* orthorhombic Ni₅Mn₃ in Cmmm, orthorhombic, (221) surface plane: r2SCAN workfunction 4.70 eV
* monoclinic PdF₂ in P2₁/c, monoclinic: r2SCAN+rVV10 electron effective mass along a direction 5° from [001] 1.7 m₀, effective mass of conduction electrons along a direction inclined 5° to the reciprocal lattice vector a* 2.2 m₀, electron effective mass along [010] 2.5 m₀
* In2Se2TeS in Cm, 1 + 1 superlattice: LAK computed band-gap energy 0.63 eV
* monoclinic Rb₃HSe₂O₈ in C2/c, monoclinic, mobile holes (h⁺): r2SCAN + SOC (remark: The holes are so heavy that they may hop rather than move in bands, which the calculation assumes) Seebeck coefficient (1e+18 cm⁻³ doping, 900 K) 857 μV K⁻¹, Seebeck coefficient (1e+19 cm⁻³ doping, 900 K) 659 μV K⁻¹, Seebeck coefficient (1e+20 cm⁻³ doping, 900 K) 460 μV K⁻¹, Seebeck coefficient (1e+21 cm⁻³ doping, 900 K) 264 μV K⁻¹
* rhombohedral SrGa₃B₄O₁₂ in R32, rhombohedral: r2SCAN occupation n_2p per O atom 4.9, DOS-weighted average of E − E_F over occupied O 2p states -2.84 eV
* alpha-WO₃ in P4/ncc, tetragonal: r2SCAN+U (remark: without LO-TO splitting) highest phonon wavenumber at q = 0 (without LO–TO splitting) 1079 cm^-1
* orthorhombic Mo₂VTaB₄ in Amm2, orthorhombic: r2SCAN (remark: metallic, and in good metals electrons carry most of the heat) Pugh's ratio B/G 1.43, longitudinal speed of sound 7.92 km s⁻¹, v_t 4.77 km s⁻¹, average sound speed v_avg 5.27 km s⁻¹, Debye temperature T_D 723 K, amorphous limit of the lattice thermal conductivity 2.1 W/(m·K)
* trigonal K₂FrBr₃ in P3̄m1, trigonal: r2SCAN+rVV10 energy above the ground-state hull 29 meV atom⁻¹, theoretical density 3.80 g/cm^3, formation energy with SOC -1.953 eV atom⁻¹
* tetragonal Ni₂SrSb₂ in I4/mmm, tetragonal, 121Sb Mössbauer parameters: r2SCAN Sb isomer shift δ (vs. InSb) 1.17 mm/s, Sb quadrupole interaction eQV_zz -9.42 mm/s, Sb-site V_zz 21.5 ×10²¹ V/m², Sb-site field-gradient asymmetry parameter 0.00
* Zr5NbC5 in C2/m: anisotropic Eliashberg theory in PBEsol superconducting transition temperature from anisotropic Eliashberg theory 0.3 K
* rutile SnO₂ in P4₂/mnm, tetragonal: r2SCAN lowest zone-center optical phonon frequency (negative if imaginary) 118.4 cm^-1, average κ_L at 300 K 46.27 W/(m·K), κ_L (⊥ c, 300 K) 38.86 W/(m·K), c-axis phonon thermal conductivity κ_ph at T = 300 K 61.09 W/(m·K), orientation-averaged phonon thermal conductivity at 300 K for isotopically pure material 49.05 W/(m·K); vs experimental value: thermal conductivity 30.4 W/(m K) (328 K), thermal conductivity 55 W/(m K) (rutile, in the basal plane), thermal conductivity 98 W/(m K) (along c, 300 K)
* C18H28FeN14O2Se2 in P-1: r2SCAN+rVV10 shifted to the HSE06 gap refractive index n (λ → ∞) 1.77, optical dielectric constant 3.12, refractive index at 589 nm 1.80, long-wavelength birefringence 0.217, birefringence at 589 nm 0.243, reciprocal dispersive power 27
* Im-3m Mo(110) on Fm-3m Co2MnSi(110): r2SCAN+rVV10 work of separation 5.00 J m⁻², minimum atom–atom distance between film and substrate 2.50 Å, work function difference (film minus the substrate) -0.207 eV
* tetragonal Ag₄TeO₅ in I4/m, tetragonal: PBEsol volume 13.4 Å³/atom
* monoclinic In₂Si₂O₇ in C2/m, monoclinic: HSE06 enthalpy of formation -2.35 eV atom⁻¹
* tetragonal CoMgP in P4/nmm, tetragonal: r2SCAN R(450 nm) 38 %, R(550 nm) 33 %, R(633 nm) 40 %, R(650 nm) 42 %
* orthorhombic SnZn₂K₄Si in Amm2, orthorhombic: r2SCAN + SOC hole-band spin splitting 8 meV, valence-band spin-splitting coefficient α 0.16 eV Å, magnitude of the conduction-band spin splitting 0.00 meV
* orthorhombic PtCuS₂ in Pmna, orthorhombic: r2SCAN Fermi-level density of states 0.30 per eV per atom
* orthorhombic Zr₂SrN₃ in Immm, orthorhombic: r2SCAN volume 15.1 Å³/atom
* monoclinic SnHfSi₂O₇ in C2, monoclinic: r2SCAN Si-site V_zz 1.82 ×10²¹ V/m², Si-site field-gradient asymmetry parameter 0.50
* rhombohedral CuK₅Sb₂ in R3̄m, rhombohedral: HSE06 computed band-gap energy 1.36 eV
* A-site-ordered perovskite Sn₄Cu₃SrO₁₂: r2SCAN+U+rVV10 magnetic moment per atom 0.15 μB/atom
* monoclinic Pt₂MgSi₂ in C2/m, monoclinic: r2SCAN single-crystal elastic constant C44 36.3 GPa, single-crystal elastic constant C55 41.2 GPa, single-crystal elastic constant C66 77.5 GPa, single-crystal elastic constant C15 -1.3 GPa, single-crystal elastic constant C25 -2.2 GPa, single-crystal elastic constant C35 -6.4 GPa
* orthorhombic FeV₂B₂ in Immm, orthorhombic: r2SCAN on-site magnetic moment m_V 0.08 μ_B, on-site magnetic moment m_Fe 1.77 μ_B